Simulation summary

With r2SCAN with HSE06 band edges, we obtain for Mn on Si's site in alpha-Si3N4 in P31c (site 6c at 0.08 0.51 0) (remark: further charges may be stable) an emission FWHM at room temperature for hole capture in charge state -2 of 0.66 eV.
With DFT-HSE06, we obtain for a random alloy of In3.5Ga3.5Te10 in R32 a calculated band gap with SOC of 1.64 eV, a calculated smallest direct band-gap energy Eg,dir of 1.73 eV and a calculated band gap bowing parameter of -0.02 eV.
With r2SCAN+U, we obtain for SrFeTeO6 in #5 a Sr RMS displacement per axis at 298 K of 0.092 Å, a Fe RMS displacement per axis at 298 K of 0.077 Å, a Te RMS displacement per axis at 298 K of 0.072 Å and an O RMS displacement per axis at 298 K of 0.094 Å.
With DFT-r2SCAN, we obtain for the Ca2GaNbO6(111) surface in #12 (terminated by half a plane of O over half a plane of O and O, from the bulk band edges) a surface ionization potential of 7.18 eV.
With r2SCAN+rVV10, we obtain for Tl2BiSbS4 in #74 a R at λ = 450 nm of 55 %, a R at λ = 550 nm of 48 %, a R at λ = 633 nm of 45 % and a R at λ = 650 nm of 45 %.
With r2SCAN and r2SCAN+rVV10, we obtain for V2O5 in Pnma a highest polar longitudinal optical phonon frequency of 1104 cm⁻¹.
Calculations on Sc2InGe2 in #127 with DFT-r2SCAN yield a free-carrier plasma energy without interband screening of 3.36 eV, a minimum unscreened plasma energy over polarizations of 3.18 eV, a lowest volume plasmon energy Ep of 15.02 eV, a solar absorptance αs (opaque) of 44 %, a visible light transmittance of a 10 nm film of 18 % and a spectral extent of optical hyperbolicity of 0.00 eV.
Calculations on Ta2RhAu in P4/mmm with DFT-r2SCAN yield a spectral extent of optical hyperbolicity of 0.00 eV and a mean ε2 over 800–2500 nm (interband only, no Drude term) of 39.
With DFT-HSE06, we obtain for CaYAuS3 in Cmcm a calculated smallest direct band-gap energy Eg,dir of 2.44 eV, a calculated band gap with SOC of 2.40 eV and a calculated min. direct gap (incl. SOC) of 2.40 eV.
Calculations on cubic PbS(111) on orthorhombic Cu3AsS4(010) with r2SCAN+rVV10 with HSE06 band edges yield a valence-band offset (PbS minus Cu3AsS4) of 0.899 eV.
Calculations on CaTm5MgS8 in Cmc21 with r2SCAN, from the optical spectrum yield a free-carrier plasma frequency ωp of 3.08 eV.
With DFT-r2SCAN, we obtain for the LaMg11Ag(001) surface in #12 (terminated by half a plane of MgAg over 2 Mg) a Δz of surface Mg (positive away from the slab center) of 0.00 Å and a Δz of surface Ag (positive away from the slab center) of -0.55 Å.
Calculations on LaYS2 in #123 with DFT-r2SCAN yield a free-carrier plasma energy without interband screening of 6.08 eV, a lowest volume plasmon energy Ep of 2.90 eV, a photon-energy span of the clear window above the plasmon of 0.00 eV, a Q_LSP (−ε′/ε″) at 633 nm of 1.9, a solar absorptance αs (opaque) of 31 % and a visible light transmittance of a 10 nm film of 75 %.
With DFT-HSE06, we obtain for Sb5B22N22H2Br7F2 in #1 a calculated band gap of 1.29 eV.
Experimentally, WS2 (R3m) has a surface ionisation energy of 5.74 eV (film, 1 layer). With r2SCAN+rVV10, we obtain for the WS2(0001) surface in #187 (terminated by S over W, S, S, W, S and S, from the bulk band edges) a surface ionization potential of 5.34 eV.
With r2SCAN with HSE06 band edges, we obtain for a v_O center in layered perovskite BaLa2In2O7 (Wyckoff position 8j (0.31, 0.31, 0.29)) (remark: further charges may be stable) an unpaired-spin count for q = +2 of 0.00, an unpaired-spin count for q = +1 of 1 and an unpaired-spin count for q = 0 of 0.00.
Calculations on TlIn2CrCl6 in #14 with r2SCAN+U+rVV10 yield a principal component of the electric field gradient at the thallium site of 6.94 ×10²¹ V/m², an EFG asymmetry (Tl) of 0.88, a principal component of the electric field gradient at the indium site of 3.47 ×10²¹ V/m², an EFG asymmetry (In) of 0.59, a modulus of the indium nuclear quadrupole coupling e²Qq/h of 64.8 MHz and a highest zero-field quadrupole resonance frequency of the In nuclei of 10.5 MHz.
Calculations on ordered ZnSn0.5Si0.5O3 in #146 ((11-20) biaxial strain, ε∥ = +3.6%, ε⊥ = 0) with r2SCAN+rVV10 yield an E_strain of 37.62 meV per atom and an average in-plane stress (tensile positive) of 15.76 GPa.
Calculations on the Ti3Ru2Pt(110) surface in #123 (4.4 Å thick film) with DFT-r2SCAN (remark: doubtful) yield an electronic density of states near the Fermi level (within about 0.2 eV) of 0.717 states/eV per atom.
Calculations on a C_Bi center in Ba2CaBi2 in #36 (4a position with (x, y, z) = (0, 0.18, 0.74)) with r2SCAN+rVV10 with HSE06 band edges yield a (-/0) charge transition level above the VBM of 0.81 eV and a (-/0) charge transition level below the CBM of 0.55 eV.
Calculations on TiPd7 in #139 with DFT-PBEsol yield an atomic volume of 14.5 Å³/atom.
Calculations on Tl3In5S4 in #156 with DFT-r2SCAN yield an enthalpy of formation of -0.42 eV per atom.
With DFT-r2SCAN, we obtain for CsNaZn3O4 in Cm an avg. Bader vol. (Cs) of 27.7 Å3, an avg. Bader vol. (Na) of 8.2 Å3, an avg. Bader vol. (Zn) of 11.2 Å3 and an avg. Bader vol. (O) of 14.5 Å3.
Calculations on the Pt 4f core level of C4H6PtS6 in P21/c (reference: platinum, in space group 225) with DFT-r2SCAN yield a core-level binding energy referenced to the VBM of 72.83 eV, a BE shift of 1.76 eV, an initial-state BE shift of 0.00 eV and a relaxation contribution to the binding energy shift of 1.76 eV.